Simulation summary

According to PET-OMat-S (machine-learned potential), half-Heusler TiPdGe (+0.75% biaxial strain parallel to (110)) has a lowest zone-centre optic mode frequency (negative when imaginary) of 197.0 cm⁻¹. At the HSE12 level, magnesium scandium oxide (MgSc₃O) [Pm3̄m] (under +3% shear between [110] and [001]) shows a lowest zone-centre optic mode frequency (negative when imaginary) of 215.1 cm⁻¹. At the SevenNet-0 (machine-learned potential) level, titanium tantalum antimonide (TiTaSb) [I4/mmm] (under +5.4% shear between [001] and [110]) shows a lowest zone-centre optic mode frequency (negative when imaginary) of 62.44 cm⁻¹. At the PBEsol level, tungsten silicide (W₃Si₄) [I4/mmm] (under +1.12% shear between [110] and [001]) shows a lowest zone-centre optic mode frequency (negative when imaginary) of 127.9 cm⁻¹. At the PBEsol level, Ca1 Na2 S1 Si1 Te3 [Cm] (keeping the CaAg₂SiSTe₃ lattice) shows a lowest zone-centre optic mode frequency (negative when imaginary) of 38.65 cm⁻¹, a one-third of the trace of the high-frequency dielectric tensor of 6.833 and a n∞ (orientational average) of 2.614. According to PBEsol, SrZn₂ intermetallic [P6/mmm] has a lowest zone-centre optic mode frequency (negative when imaginary) of 115.1 cm⁻¹, an ab-plane electron-phonon resistivity at room temperature of 15.47 μΩ cm, an e-ph resistivity at room temperature (I ∥ c) of 26.08 μΩ cm, a λe-ph of 0.516 and a mean free path le of conduction electrons at room temperature of 6.288 nm. At the CHGNet 0.3.0 (machine-learned potential) level, cubic WO₃ (under +6.75% shear between [001] and [110]) shows a lowest zone-centre optic mode frequency (negative when imaginary) of -172.7 cm⁻¹. At the rVV10 level, As1 I1 Te1 [P3m1] shows a lowest zone-centre optic mode frequency (negative when imaginary) of 64.05 cm⁻¹, an orientation-averaged phonon thermal conductivity at room temperature of 2.803 W/(m·K), an in-plane (⊥ c) lattice thermal conductivity at room temperature of 3.711 W/(m·K) and a κl,avg (300 K, no isotope scattering) of 2.815 W/(m·K). At the PBEsol level, francium rubidium silver telluride (FrRbAg₂Te₂) [P3̄m1] (under +1.12% shear between [112̄0] and [11̄00]) shows a lowest zone-centre optic mode frequency (negative when imaginary) of 34.44 cm⁻¹. According to PBEsol, tantalum vanadium nitride (TaVN₂) [P6̄] has a lowest zone-centre optic mode frequency (negative when imaginary) of 132.7 cm⁻¹. At the PBEsol level, LiIn2BiS2 [I-4m2] (remark: metallic, and in good metals electrons carry most of the heat; the lattice part leaves out scattering by electrons, so may be too high) shows a lowest zone-centre optic mode frequency (negative when imaginary) of 19.16 cm⁻¹, an orientation-averaged phonon thermal conductivity at room temperature of 2.309 W/(m·K), an in-plane (⊥ c) lattice thermal conductivity at room temperature of 2.946 W/(m·K), a c-axis component of the lattice thermal conductivity tensor at room temperature of 1.035 W/(m·K) and a κl,avg (300 K, no isotope scattering) of 2.313 W/(m·K). At the PBEsol level, rubidium magnesium antimonide (RbMg₄Sb₃) [P4/mmm] (at 2 GPa) shows a lowest zone-centre optic mode frequency (negative when imaginary) of 58.63 cm⁻¹. According to PBEsol, Ge1 Ir2 La1 Si1 [I4mm] has a lowest zone-centre optic mode frequency (negative when imaginary) of 109.8 cm⁻¹, an ab-plane electron-phonon resistivity at room temperature of 36.16 μΩ cm, an e-ph resistivity at room temperature (I ∥ c) of 12.44 μΩ cm, a λe-ph of 0.328 and a mean free path le of conduction electrons at room temperature of 9.144 nm. According to PBEsol, La₂Ni₂Al intermetallic [Immm] has a lowest zone-centre optic mode frequency (negative when imaginary) of 84.24 cm⁻¹. At the r2SCAN level, magnesium cadmium selenide (MgCdSe₂) [P4̄m2] shows a lowest zone-centre optic mode frequency (negative when imaginary) of 61.35 cm⁻¹, an orientation-averaged phonon thermal conductivity at room temperature of 8.055 W/(m·K), an in-plane (⊥ c) lattice thermal conductivity at room temperature of 8.510 W/(m·K), a c-axis component of the lattice thermal conductivity tensor at room temperature of 7.143 W/(m·K) and a κl,avg (300 K, no isotope scattering) of 8.356 W/(m·K). At the PBEsol level, lithium hydride (LiH) [R3m] shows a lowest zone-centre optic mode frequency (negative when imaginary) of 214.8 cm⁻¹, a one-third of the trace of the high-frequency dielectric tensor of 4.365, a n∞ (orientational average) of 2.089 and a refractive index difference ne − no of 0.031. Experimentally, LiH (Fm-3m) has an electronic permittivity of 3.6 (low temperature) and a refractive index of 1.9 (prism indices at 436-589 nm extrapolated to infinite wavelength).